With DFT-PBE, we obtain for KLaTi$_2$O$_6$ (space group Amm2, #38) a lattice constant a of 7.860 Å, a lattice constant b of 5.586 Å and a lattice constant c of 5.605 Å.

Calculations on rock salt potassium bromide (space group Fm$\bar{3}$m, #225) with DFT-PBEsol yield a lattice constant a of 6.555 Å, a density of 2.806 g/cm³, a mean distance to the nearest neighbour of 3.277 Å and a mean distance from K to its 6 nearest neighbours of 3.277 Å. When it is measured, a = 6.59 Å (rock salt, single crystal, X-ray diffraction) and the density is 2.75 g/cm³ (NaCl type, 293 K, X-ray).

Calculations on B2 CoAl (space group Pm-3m) (+0.75% biaxial strain in the (111) plane) with DFT-PBEsol yield a lattice constant a of 2.834 Å, a density of 6.270 g/cm³, a mean distance to the nearest neighbour of 2.437 Å, a shortest distance from Co to its first shell of neighbours of 2.437 Å, a longest distance from Co to its first shell of neighbours of 2.460 Å and a strain normal to the (111) plane of -0.328 %. Measurements on unstrained CoAl (β, Pm-3m) find a = 2.854 Å. Measurements on unstrained CoAl (Pm-3m) find a density of 6.04 g/cm³ (given as specific gravity).

Calculations on carbon on the phosphorus site (C$_\text{P}$) (next to 4 Ga) in Ga$_4$AlP$_5$ (space group Imm2, #44) (dopant: C, 10%) with DFT-r2SCAN yield a lattice constant a of 3.798 Å, a lattice constant b of 18.99 Å, a lattice constant c of 5.368 Å, a mean distance from the doped site to its 4 nearest neighbours of 2.020 Å and a change in volume per atom of -4.744 %.

With DFT-r2SCAN, we obtain for Mg substituting for Be in Be3P2 (space group Ia-3) (1 in 24) a lattice constant a of 10.27 Å, a mean distance from the doped site to its 4 nearest neighbours of 2.434 Å and a change in volume per atom of 2.251 %.

Calculations on LiPN$_2$ (space group I$\bar{4}$2d, #122) (at a pressure of 10 GPa) with DFT-PBEsol yield a lattice constant a of 4.428 Å, a lattice constant c of 7.125 Å, a density of 3.135 g/cm³, a mean distance to the nearest neighbour of 1.723 Å, a shortest distance from P to its first shell of neighbours of 1.628 Å and a longest distance from P to its first shell of neighbours of 1.628 Å. In the lab, LiPN2 (tetragonal, I-42d) at ambient pressure shows a = 4.566, c = 7.145 Å.

With DFT-r2SCAN, we obtain for Ta$_2$NbN$_3$ (space group R32, #155) (biaxially strained by +3.6% in the (0001) plane) a lattice constant a of 5.284 Å, a lattice constant c of 8.557 Å, a density of 11.96 g/cm³, a mean distance to the nearest neighbour of 2.257 Å, a shortest distance from N to its first shell of neighbours of 2.254 Å and a longest distance from N to its first shell of neighbours of 2.274 Å.

Calculations on LaPb$_3$ (space group Pm$\bar{3}$m, #221) with DFT-PBEsol yield a lattice constant a of 4.881 Å, a density of 10.86 g/cm³ and a mean distance to the nearest neighbour of 3.451 Å. Experiment gives it a = 4.906 Å (diffraction).